Calculated properties

Task: estimate the r2SCAN+rVV10 with HSE06 band edges result for a tellurium antisite on the zinc site (Te_Zn) in Zn2TeSe [P3m1] (site 1b at 1/3 2/3 0.47).
Answer: unpaired electrons (charge +2) 0.00, unpaired electrons (charge +1) 1, unpaired electrons (charge 0) 0.00, unpaired electrons (charge -1) 1 and unpaired electrons (charge -2) 0.00

Task: estimate the r2SCAN result for CrPd14Sn [P4/mmm].
Answer: plasma frequency 4.11 eV, rms Fermi velocity 2.81 ×10⁵ m/s, resistivity times mean free path 9.56 ×10⁻¹⁶ Ω m², lowest plasma frequency 3.68 eV, highest plasma frequency 4.31 eV and resistivity times mean free path along best axis 8.90 ×10⁻¹⁶ Ω m²

Task: estimate the r2SCAN result for Ti2PdAl [Cmmm].
Answer: width of hyperbolic range 0.00 eV and mean interband ε2 from 800 to 2500 nm 42

Q: What does r2SCAN give for GdAlO2 [P21/m]?
A: The magnetic moment is 0.0 μB/atom.

Task: estimate the r2SCAN result for NaZn(BH4)3 [P21/c].
Answer: mean Bader charge (Na) 0.90 e, mean Bader charge (Zn) 1.07 e, mean Bader charge (B) 1.77 e and mean Bader charge (H) -0.61 e

Q: What does r2SCAN+rVV10 give for the (010) facet of K5Pa4Ir12Si12 [Cmmm]?
A: The work function is 2.1 eV.

Q: What does r2SCAN+U shifted to the HSE06 gap give for LiUF4 [C2/c]?
A: The refractive index at long wavelengths is 1.60, the electronic permittivity is 2.57, the refractive index at 589 nm is 1.63, the birefringence at long wavelengths is 0.051, the birefringence at 589 nm is 0.072 and the Abbe number is 20.

Task: estimate the r2SCAN result for SnGePb4 [P3m1].
Answer: density 7.523 g/cm³, mean distance to the nearest neighbour 2.864 Å, lattice constant a 4.714 Å, lattice constant c 23.40 Å and mean distance from the Pb site to its 4 nearest neighbours 2.953 Å

Q: What does r2SCAN give for Pt2AlSn4 [R-3m]?
A: The interband ε2 (0.5 eV) is 36, the interband ε2 (0.75 eV) is 44, the interband ε2 (1 eV) is 59, the interband ε2 (1.25 eV) is 43, the interband ε2 (1.5 eV) is 30 and the interband ε2 (2 eV) is 32.

Q: What does HSE06 give for SmP3O9 (samarium metaphosphate) [C2221] (remark: 4f levels left out)?
A: The calculated least direct gap is 7.58 eV.

Task: estimate the LDA result for SrCuZn2In [Imm2].
Answer: density of states within about 0.2 eV of the Fermi level 0.537 states/eV per atom

Q: What does r2SCAN give for Sr2NpO5 [C2/c]?
A: The energy above hull is 0.0 meV/atom, the cohesive energy is 6.05 eV/atom, the density is 6.37 g/cm³ and the formation energy with spin-orbit coupling is -3.319 eV/atom.

Q: What does r2SCAN give for CsRb3Cd2Pb2 [Pm]?
A: The bulk over shear modulus is 2.11, the longitudinal sound speed is 2.02 km/s, the transverse sound speed is 1.09 km/s, the mean sound speed is 1.21 km/s, the Debye temperature is 102 K and the minimum lattice thermal conductivity is 0.19 W/(m K).

Task: estimate the r2SCAN result for CePt2Sn [P63/mmc].
Answer: states at the Fermi level per eV per atom of its element (Ce 5d) 0.56, states at the Fermi level per eV per atom of its element (Ce 4f) 2.50, states at the Fermi level per eV per atom of its element (Pt 5d) 0.21, states at the Fermi level per eV per atom of its element (Sn 5s) 0.030 and states at the Fermi level per eV per atom of its element (Sn 5p) 0.52

Q: What does r2SCAN give for an iron interstitial (Fe_i) in Fe7Co [Im-3m]?
A: The volume that one added Fe atom takes up is 21.7 Å³ and the change of the cell's net moment with one Fe atom added is 3.2 μB.

Task: estimate the PBEsol result for Z-phase NbCrN (+0.5% uniaxial strain along [110]).
Answer: volume 11 Å³/atom
Measurements on unstrained NbCrN (P4/nmm) find a volume of 11.36 Å³/atom (diffraction).

Task: estimate the r2SCAN result for SrPd4Pt2 [I4/mmm].
Answer: colour CIELAB (L*) 80, colour CIELAB (a*) -2, colour CIELAB (b*) 7 and colour CIELAB (C*) 7

Q: What does r2SCAN give for NbV5Mo4 [P4/mmm]?
A: The reflectance (450 nm) is 56 %, the reflectance (550 nm) is 61 %, the reflectance (633 nm) is 60 % and the reflectance (650 nm) is 60 %.

Task: estimate the r2SCAN result for a neutral titanium vacancy defect (v_Ti) in L21 Co2TiSi (Ti-rich).
Answer: unrelaxed formation energy 3.57 eV and change of net moment -4 μB

Task: estimate the r2SCAN result for Ca5MgAu6 [Immm].
Answer: resistivity times mean free path along worst axis 16.7 ×10⁻¹⁶ Ω m²

Q: What does r2SCAN give for Mg2NiSn2 [C2/m]?
A: The mean interband ε2 from 800 to 2500 nm is 31.

Q: What does r2SCAN give for a-W-Zn-Al (29 at.% Zn and 22 at.% Al, balance W) (remark: a learned potential made the glass; some cells are partly ordered)?
A: The density is 12.4 g/cm³.

Task: estimate the HSE06 result for LiBC (lithium borocarbide) [P63/mmc].
Answer: formation energy -0.4 eV/atom

Task: estimate the r2SCAN result for BaCoSi2 [Pmmn].
Answer: elastic constant (C44) 47.5 GPa, elastic constant (C55) 5.2 GPa and elastic constant (C66) 74.1 GPa